Computed values

Task: estimate the GGA-PBEsol result for TlAu2PO4 in I-42m (on the lattice of KAu2PO4).
Answer: median optical transition energy E_med 4.445 eV

Q: What does r2SCAN with HSE06's shift give for HfO2–SiO2–ZrO2 glass (71 mol% HfO2, 16 mol% SiO2, 13 mol% ZrO2) (remark: a learned potential made the glass)?
A: The theoretical Tauc band gap is 5.49 eV and the refractive index at 633 nm is 2.001.

Q: What does r2SCAN+rVV10 with HSE06 band edges give for 1L-α-In2Se3 (octahedral In down) supported on Nb(110) (remark: the sheet didn't stay whole; this method failed a lab check: a barrier's change between two contacts, against spectra)?
A: The n-type Schottky barrier is 0.534 eV and the p-type Schottky barrier is 1.003 eV.

Q: What does r2SCAN meta-GGA give for Sr3Al2O6 in R-3?
A: The V/N is 15.4 Å³ per atom.

Q: What does r2SCAN meta-GGA give for V3MnAl2 in P4mm?
A: The V 3d orbital occupancy per atom is 4.0, the barycentre of the filled part of the V 3d band referenced to the Fermi energy is -1.48 eV, the Mn 3d orbital occupancy per atom is 5.7, the barycentre of the filled part of the Mn 3d band referenced to the Fermi energy is -2.65 eV, the Al 3p orbital occupancy per atom is 2.5 and the barycentre of the filled part of the Al 3p band referenced to the Fermi energy is -3.01 eV.

Q: What does r2SCAN meta-GGA give for Ag2SiF8 in C2/m?
A: The elastic constant C11 is 125 GPa, the elastic constant C12 is 13.2 GPa, the elastic constant C13 is 19.5 GPa, the elastic constant C22 is 122 GPa, the elastic constant C23 is 47.1 GPa and the elastic constant C33 is 82.8 GPa.

Q: What does r2SCAN+rVV10 with HSE06 band edges give for Te_Cl in GaTeCl in Pnnm (Δμ at the growth limit of lowest defect ΔHf)?
A: The formation energy at the VBM for charge state +3 is 0.50 eV, the formation energy at the VBM for charge state +2 is 0.16 eV, the formation energy at the VBM for charge state +1 is 0.29 eV, the formation energy at the VBM for charge state 0 is 1.12 eV and the formation energy at the VBM for charge state -1 is 2.73 eV.

Task: estimate the r2SCAN+rVV10 result for BiTe2 in C2/m.
Answer: energy above the convex hull 47 meV per atom, E_coh 2.69 eV atom⁻¹, crystallographic density Dx 7.32 g/cm3 and formation energy with SOC -0.114 eV atom⁻¹

Q: What does r2SCAN meta-GGA give for Ba3Ge6O12N2 in P-3?
A: The static dielectric constant ε0 is 11.9.

Task: estimate the HSE06 + spin-orbit coupling result for holes in LiBaSb in P63/mmc.
Answer: thermoelectric power (TEP) at 600 K with doping of 1e+18 per cubic centimetre 490 uV/K, thermoelectric power (TEP) at 600 K with doping of 1e+19 per cubic centimetre 296 uV/K and thermoelectric power (TEP) at 600 K with doping of 1e+20 per cubic centimetre 126 uV/K

Task: estimate the HSE06 hybrid DFT result for Ca2YWO6 in C2/m.
Answer: theoretical Eg 1.45 eV

Q: What does r2SCAN meta-GGA give for PrP2 in P21/c?
A: The lightness (L*) is 70, the a* coordinate in CIELAB color space is 2, the CIELAB b* (+ yellow, − blue) is -1 and the CIELAB chroma C* is 3.

Task: estimate the r2SCAN meta-GGA result for Cs2LiLa(BO3)2 in Pbcm.
Answer: band-gap shift per unit pressure 87.9 meV/GPa, theoretical change in band gap per unit volumetric strain -4.85 eV, theoretical slope of the minimum direct gap vs. ln(V/V0) -4.85 eV and bulk modulus (K) 55.1 GPa

Q: What does optB88-vdW give for the (1 0 0) TiAl3N4 surface in I4/mmm (slab thickness = 8.2 Å)?
A: The work function φ is 2.50 eV.

Q: What does SCAN0 give for HgZnS2 in Pmc21?
A: The theoretical minimum direct band gap is 2.435 eV.

Q: What does r2SCAN+rVV10 give for a film of I4/mmm Sr4P2O(001) on P42/mmc PtS(001), coincidence cell 2?
A: The work of interfacial separation is 1.26 J/m², the shortest interfacial contact distance is 2.19 angstrom and the interfacial dipole is -3.04 eV.

Task: estimate the HSE06 + spin-orbit coupling result for the interface of AlSb with In0.1875Al0.375Ga0.4375Sb (substrate: Al0.1875Ga0.8125Sb(001)).
Answer: CBO (In0.1875Al0.375Ga0.4375Sb relative to AlSb) -0.174 eV, VBO (AlSb relative to In0.1875Al0.375Ga0.4375Sb) -0.337 eV, theoretical energy gap of AlSb 1.47 eV and theoretical energy gap of In0.1875Al0.375Ga0.4375Sb 0.962 eV

Task: estimate the GGA-PBEsol result for Ba2SiS4 in P21/m.
Answer: CBM effective mass 0.90 m₀

Q: What does HSEsol give for the (001) surface of Ca3InGa in Cmcm (10.5 Å film)?
A: The theoretical Eg is 0.00 eV.

Q: What does r2SCAN meta-GGA give for ScHf4N5 in I4/m?
A: The B0 is 270 GPa.

Q: What does MACE-MPA-0 (machine-learned potential) give for Cu7Ag in Fm-3m?
A: The E_f is 0.06 eV atom⁻¹.

Task: estimate the r2SCAN+U result for Ga2CrMoO6 in C2/c (at T = 600 K).
Answer: κL ∥ a (within one 100 nm grain) 5.0 W/m·K, lattice thermal conductivity along the b axis within a single 100 nm grain 6.2 W/m·K and single-grain lattice thermal conductivity κl (c axis, 100 nm grain) 8.7 W/m·K

Task: estimate the r2SCAN+rVV10 result for PbGa2NpBr8 in P2/m.
Answer: hole mass 3° off the ab-plane normal 0.90 m₀, hole effective mass along [010] 2.6 m₀ and mh at 3° to [100] 2.8 m₀

Q: What does r2SCAN+rVV10 give for InSbTe2 in P21/m?
A: The interband contribution to ε2 at 3 eV is 15 and the interband contribution to ε2 at 5 eV is 3.9.

Q: What does r2SCAN meta-GGA give for YAg2SbSe4 in P2/m?
A: The shear modulus G is 20.0 GPa, the elastic modulus (E) is 54.2 GPa, the ν is 0.35, the crystallographic density Dx is 6.42 g/cm3, the bulk modulus (K) is 61.0 GPa and the universal anisotropy factor AU is 0.78.

Task: estimate the GGA-PBEsol result for Co2HfSi2 in I4/mmm (+2% equibiaxial strain in (110), other strain components zero).
Answer: lowest optical phonon frequency at Γ (imaginary shown as negative) 124.1 cm-1

Q: What does r2SCAN meta-GGA give for K3ZnB5O10 in P21/c?
A: The energy above the convex hull is 3 meV per atom, the E_coh is 5.78 eV atom⁻¹ and the crystallographic density Dx is 2.61 g/cm3.

Task: estimate the r2SCAN meta-GGA result for TmRu4B4 in I41/acd.
Answer: Tm 5d projected DOS at the Fermi level (states/eV per Tm atom) 0.58, Ru 4d projected DOS at the Fermi level (states/eV per Ru atom) 1.26 and B 2p projected DOS at the Fermi level (states/eV per B atom) 0.22

Q: What does r2SCAN meta-GGA give for Pt2AuAl2 in P4/mbm (remark: elastically unstable)?
A: The elastic constant C11 is 207 GPa, the elastic constant C12 is 242 GPa, the elastic constant C13 is 104 GPa, the elastic constant C33 is 378 GPa, the elastic constant C44 is 57.5 GPa and the elastic constant C66 is 63.0 GPa.

Task: estimate the r2SCAN meta-GGA result for CuHg(SeO3)2 in P21/c.
Answer: V/N 14.8 Å³ per atom
When CuHg(SeO3)2 (P21/c) is measured, the volume is 14.51 Å³/atom (293 K, diffraction).

Q: What does r2SCAN meta-GGA give for LaCu2Ga3 in P6/mmm?
A: The V/N is 17.3 Å³ per atom.

Q: What does r2SCAN meta-GGA give for Gd2Mn3Cu9P7 in P-6?
A: The ratio of absorption cross-section to particle volume for a small sphere suspended in water at wavelengths of 400 to 700 nm is 12 μm²/μm³ and the ratio of absorption cross-section to particle volume for a small sphere suspended in water at wavelengths of 700 to 1350 nm is 3.2 μm²/μm³.